[DFT-PBEsol] Pb7SnS8 (lead tin sulfide) [Fm-3m]: volume = 25.3 Å³/atom
[rVV10] Mg4ZnSn [P4/mmm]: volume = 24.7 Å³/atom
[hybrid DFT (HSE06)] Li2MgGeS4 [I-4]: volume = 20.9 Å³/atom
[rSCAN] CeFeGe3 (cerium iron germanide) [I4mm], +1% axial strain in the [001] direction: volume = 18.0 Å³/atom
[DFT (r2SCAN)] Sc3Se2 (scandium selenide) [Pnma]: volume = 20.0 Å³/atom
[DFT-PBEsol] Ti2NbGe2Si4 [C222]: volume = 14.5 Å³/atom
[r2SCAN+rVV10] AgTeSeBr [P21/c]: volume = 28.6 Å³/atom
[PET-OMAD-S (machine-learned potential)] Sr2CN2Cl2 [C2/m]: volume = 20.6 Å³/atom [observed: volume 20.98 Å³/atom (diffraction)]